Computed values

Calculations on CrP₃O₉ [C2/c, no. 15] with HSE06 yield a calculated band gap of 5.39 eV.
Calculations on YTiGe [P4/nmm] with r²SCAN yield a volume of 21.1 Å³ per atom. In experiments on it, the volume is 20.85 Å³/atom (diffraction).
With r2SCAN with spin–orbit coupling, we obtain for mobile electrons in SrYO(BO₃) [Pnma, no. 62] a highest power factor over relaxation time (with a coefficient of at least 100 microvolt per K, 600 K) of 9.6 ×10¹⁰ W/(m K² s).
With r²SCAN, we obtain for K3Al2H9 [P63/mmc] an electron mass (in the ab plane) of 0.45 m_e and an electron mass (along c) of 1.4 m_e.
Calculations on CaTaNO₂ [P4mm, no. 99] with LDA (remark: doubtful: it includes the strain energy of another functional's geometry) yield a formation energy of -2.70 eV per atom.
Calculations on wolframite-type NiMoO4 [P2/c] (-2% biaxial strain in the (001) plane) with GGA-PBEsol (remark: not the ground state) yield a largest spin moment on one atom of 1.441 μB, an energy relative to the unstrained cell of 7.342 meV/atom and a mean in-plane stress, positive in tension of -5.861 GPa. When unstrained NiMoO4 (C2/m) is measured, the ordered moment is 1.62 μB (for Ni, 1.5 K, neutron powder diffraction).
Calculations on BaCo(CO₃)₂ [P-1, no. 2] with r2SCAN+U yield a shear modulus of 28.1 GPa, a Young's modulus of 75.3 GPa, a Poisson ratio of 0.34, a density of 4.22 g/cm³, a hydrostatic bulk modulus of 69.1 GPa and a universal anisotropy index of 3.2.
Calculations on NbIrP [P-62m, no. 189] with r²SCAN yield a formation energy of -0.83 eV per atom.
Calculations on Ti₆SiC₄ [Cmcm, no. 63] with r²SCAN yield an electrons per atom (filled shells, Ti 3d) of 2.8, a band centre from the Fermi level (filled shells, Ti 3d) of -2.62 eV, an electrons per atom (filled shells, Si 3p) of 3.1, a band centre from the Fermi level (filled shells, Si 3p) of -2.96 eV, an electrons per atom (filled shells, C 2p) of 3.4 and a band centre from the Fermi level (filled shells, C 2p) of -3.24 eV.
Calculations on ScPt₈ [I4/mmm, no. 139] with r²SCAN yield a bulk modulus of 246 GPa.
With r2SCAN+rVV10 with HSE06 band edges, we obtain for S-site As (As_S) in GaS [P-6m2, no. 187] (crystallographic position 2i, (x, y, z) = (2/3, 1/3, 0.15)) a unpaired electrons (charge 0) of 1 and a unpaired electrons (charge -1) of 0.00.
With r²SCAN, we obtain for Zn₃BeS₄ [P-43m, no. 215] a volume of 18.2 Å³ per atom.